tetragonal KHF2: theory against experiment

Lattice constant a
- calculated, GGA-PBE: 5.749 Å
- calculated, DFT-LDA: 5.461 Å
- calculated, HSE: 5.684 Å
- calculated, vdW-DF2: 5.717 Å
- calculated, revTPSS: 5.723 Å
- calculated, r²SCAN: 5.608 Å
- calculated, rVV10: 5.629 Å
- calculated, GGA-PBEsol: 5.616 Å
- calculated, SCAN: 5.58 Å
- calculated, PBE+D3: 5.679 Å
- calculated, r2SCAN+rVV10: 5.574 Å
- calculated, vdW-DF3-opt2: 5.626 Å
- calculated, PBE0: 5.688 Å
- calculated, BLYP: 5.79 Å
- lab: 5.67 Å (tetragonal)
- lab: 5.681 Å (tetragonal)
- lab: 5.68 Å (F5_2 type)
- lab: 5.668 Å (X-ray diffraction)

Volume
- calculated, GGA-PBE: 14.3 Å³/atom
- calculated, PET-OMAD-S (machine-learned potential): 13.36 Å³/atom
- calculated, SCAN: 12.99 Å³/atom
- calculated, PET-MAD-S 1.6 (machine-learned potential): 13.27 Å³/atom
- calculated, PET-OMat (a learned potential that was trained on PBE), at its own relaxed structure and not DFT's: 14.22 Å³/atom
- calculated, r²SCAN: 13.25 Å³/atom
- calculated, RPBE: 15.49 Å³/atom
- calculated, MACE-MPA-0 (a learned potential that was trained on PBE), at its own relaxed structure and not DFT's: 14.44 Å³/atom
- calculated, DFT-LDA: 12.08 Å³/atom
- calculated, r2SCAN+rVV10: 12.92 Å³/atom
- calculated, GGA-PBEsol: 13.32 Å³/atom
- calculated, HSEsol: 13.15 Å³/atom
- calculated, HSE: 13.81 Å³/atom
- calculated, r2SCAN+D3: 13.02 Å³/atom
- lab: 13.68 Å³/atom (diffraction)

Heat capacity at 300 K
- calculated, GGA-PBEsol: 75.68 J/(K mol KHF2)
- calculated, PET-OMAD-S (machine-learned potential): 74.96 J/(K mol KHF2)
- lab: 76.96 J/(mol K) (heat capacity, 298.15 K, National Bureau of Standards evaluation of calorimetric data)
- lab: 76.82 J/(mol K) (heat capacity, tetragonal, 298 K)
- lab: 76.86 J/(mol K) (heat capacity, 298 K)
- lab: 76.94 J/(mol K) (heat capacity)